With DFT (PBEsol), we obtain for cubic ZrC (+3% biaxial strain in the (110) plane) a volume of 13 Å³ per atom. As measured, unstrained ZrC (Fm-3m) has a volume of 12.98 Å³/atom (298 K, diffraction).